Calculated properties

scandium oxide Sc6O (Pnma) | r2SCAN | formation energy -0.89 eV per atom
iron iridium silicide Fe2IrSi (Immm) | r2SCAN | formation energy -0.30 eV per atom
tiemannite (mercury selenide) | revTPSS | formation energy -0.17 eV per atom; vs experiment: formation enthalpy -58.6 kJ/mol (sphalerite)
SrCuGaGe2 (I-4m2) | r2SCAN | formation energy -0.37 eV per atom
ZnAs2F12 (P-1) | rSCAN (remark: doubtful: it includes the strain energy of another functional's geometry) | formation energy -2.31 eV per atom
Ir3PdSn4 (P2/m) | r2SCAN | formation energy -0.33 eV per atom
V3CP (Cmcm) | PBEsol | formation energy -0.80 eV per atom
Mg-Au-Zn-Ga compound MgAu2Zn2Ga2 (C2/m) | r2SCAN | formation energy -0.23 eV per atom
C4H8N2O3 (P21) | r2SCAN+rVV10 | formation energy -0.57 eV per atom; vs experiment: formation enthalpy -789 kJ/mol (combustion calorimetry)
BaCa2 (C2/m) | r2SCAN | formation energy 0.00 eV per atom
Ni-Cu-Cd-Zn compound Ni3CuCd4Zn4 (Amm2) | r2SCAN+rVV10 | formation energy -0.07 eV per atom
Sr3Ni6As2P4 (Immm) | r2SCAN | formation energy -0.83 eV per atom
vanadium tin carbide V3SnC2 (P6_3/mmc) | r2SCAN | formation energy -0.44 eV per atom
Pt-Cu-Zn compound PtCu2Zn8 (Imm2) | r2SCAN | formation energy -0.16 eV per atom
copper gallium oxide CuGaO (P4/nmm) | r2SCAN | formation energy -0.91 eV per atom
magnesium palladium silicide Mg2PdSi2 (P4/mbm) | r2SCAN | formation energy -0.36 eV per atom
NiTiO3 (nickel titanate) (Pnma) | r2SCAN | formation energy -2.38 eV per atom; vs experiment: NiTiO3 (R-3): formation enthalpy -1202 kJ/mol (298 K, Kubaschewski's thermochemical tables)
titanium gallium phosphide Ti2GaP (Cmcm) | BEEF-vdW | formation energy -0.75 eV per atom
Hf-Zr-Mo-Ir compound HfZrMoIr (F-43m) | r2SCAN+SOC (remark: doubtful: it includes the strain energy of another functional's geometry) | formation energy -0.60 eV per atom
rocksalt niobium carbide (Fm-3m) | HSEsol | formation energy -0.71 eV per atom; vs experiment: formation enthalpy -140.7 kJ/mol (298 K)
lithium barium silver bromide LiBa2AgBr6 (R3) | PBEsol | formation energy -1.79 eV per atom
yttrium lutetium tantalum oxide YLu2TaO7 (Cmcm) | r2SCAN | formation energy -3.70 eV per atom
Ti3Ag2NiGaAl2 (Amm2) | r2SCAN | formation energy -0.28 eV per atom
Sr2CrMoO6 (C2/m) | r2SCAN+U | formation energy -2.73 eV per atom
LaIBr2 (Cmcm) | r2SCAN+rVV10 | formation energy -2.11 eV per atom
K2HfF6 (potassium hexafluorohafnate) (P-62m) | LDA | formation energy -3.78 eV per atom
K3SmGa3B12S12I (P6_322) | HSEsol | formation energy -0.91 eV per atom
Mg6ZnFe17O31N (P1) | r2SCAN | formation energy -1.87 eV per atom
CaCeN2 (I41/amd) | r2SCAN | formation energy -1.52 eV per atom
FeTiF6 (P-1) | r2SCAN+U | formation energy -3.24 eV per atom
NbS2 (niobium disulfide) (C2/m) | r2SCAN+rVV10 | formation energy -1.20 eV per atom; vs experiment: NbS2 (phase not stated): formation enthalpy -356 kJ/mol (298.15 K)
sodium silver plutonium selenide Na2Ag2PuSe4 (C2/m) | r2SCAN | formation energy -1.07 eV per atom